Simulation summary

## rocksalt potassium fluoride
PET-OMat (a learned potential that was trained on PBE), at its own relaxed structure and not DFT's results
energy of formation: -2.71 eV per atom
observed: formation enthalpy = -568.7 kJ/mol, or -2.947 eV/atom (298 K, thermochemical table)

## Ac(OH)S [P3m1]
r2SCAN meta-GGA results
energy of formation: -2.29 eV per atom

## Sn5Si2C [P3m1]
mBEEF results
energy of formation: 0.44 eV per atom

## Rb4Br2IClF4 [Amm2, no. 38]
r2SCAN meta-GGA results
energy of formation: -2.01 eV per atom

## MgLuPdAg [F-43m, no. 216]
WC results
remark: doubtful: it includes the strain energy of another functional's geometry
energy of formation: -0.56 eV per atom

## SrNi [P63/mmc, no. 194]
revTPSS results
remark: doubtful: it includes the strain energy of another functional's geometry
energy of formation: 0.17 eV per atom

## Ba2Sr2Pd [P4/mmm, no. 123]
AM05 results
energy of formation: -0.19 eV per atom

## BaBr2·H2O [Pnma, no. 62]
r2SCAN meta-GGA results
energy of formation: -1.82 eV per atom
observed: formation enthalpy = -1067 kJ/mol for BaBr2(H2O) (298 K)

## CaAl9ZrO15(BO3) [P63/m]
r2SCAN meta-GGA results
energy of formation: -3.33 eV per atom

## LiYbPb [P-6m2, no. 187]
r2SCAN-L results
remark: doubtful: it includes the strain energy of another functional's geometry
energy of formation: -0.56 eV per atom

## SrScAlO4 [Pnma, no. 62]
HSE06 hybrid DFT results
energy of formation: -3.20 eV per atom

## Pb3BiV3O12 [Cc, no. 9]
LAK results
energy of formation: -2.19 eV per atom

## ScTiCo4 [F-43m, no. 216]
r2SCAN meta-GGA results
energy of formation: -0.14 eV per atom

## Ca2Al5 [C2/m, no. 12]
r2SCAN meta-GGA results
energy of formation: -0.27 eV per atom

## Li2Ba2SbP [P-6m2]
r2SCAN+rVV10 results
energy of formation: -1.10 eV per atom

## Mg2PN3 [Cc, no. 9]
r2SCAN meta-GGA results
energy of formation: -1.04 eV per atom

## ScZr2N3 [P-3m1, no. 164]
r2SCAN meta-GGA results
remark: doubtful: two programs disagree under PBEsol
energy of formation: -2.05 eV per atom

## Ti2PSe2 [R-3m]
r2SCAN meta-GGA results
energy of formation: -1.29 eV per atom

## lorandite (TlAsS2)
HSEsol results
energy of formation: -0.28 eV per atom

## TiVPd8 [P4/m]
DFT (PBEsol) results
energy of formation: -0.36 eV per atom

## Ni5Au2Sn [I4/mmm]
r2SCAN meta-GGA results
remark: doubtful: it includes the strain energy of another functional's geometry
energy of formation: 0.03 eV per atom

## Sr4Cu3Si [Pmm2, no. 25]
r2SCAN meta-GGA results
energy of formation: -0.16 eV per atom

## Ga5AlSb6 [R3]
r2SCAN meta-GGA results
energy of formation: -0.23 eV per atom

## Al4NPAs2 [I-4, no. 82]
PET-OMAD-S+D3(BJ) (machine-learned potential) results
energy of formation: -0.58 eV per atom

## Ge6HfSe8 [R-3, no. 148]
optB88-vdW results
remark: doubtful: it includes the strain energy of another functional's geometry
energy of formation: -0.43 eV per atom

## GdRh2 [Fd-3m, no. 227]
PBE0 results
energy of formation: -0.82 eV per atom
observed: formation enthalpy = -196 kJ/mol (by direct synthesis calorimetry)

## Hf4SiGe3 [Pm, no. 6]
DFT-LDA results
remark: doubtful: it includes the strain energy of another functional's geometry
energy of formation: -0.77 eV per atom

## NiPt3 [P4/mmm, no. 123]
PET-OMat-S (machine-learned potential) results
remark: not the ground state
energy of formation: -0.06 eV per atom

## PdAu4Zn [C2/m, no. 12]
r2SCAN meta-GGA results
energy of formation: -0.15 eV per atom

## TiSiC2 [P-4m2, no. 115]
SCAN+rVV10 results
energy of formation: -0.16 eV per atom

## Sr2TiSnO6 [I4/m, no. 87]
r2SCAN meta-GGA results
energy of formation: -2.96 eV per atom

## Mg2Mn2S3Te [R3m, no. 160]
MACE-MPA-0+D3(BJ) (machine-learned potential) results
energy of formation: -0.85 eV per atom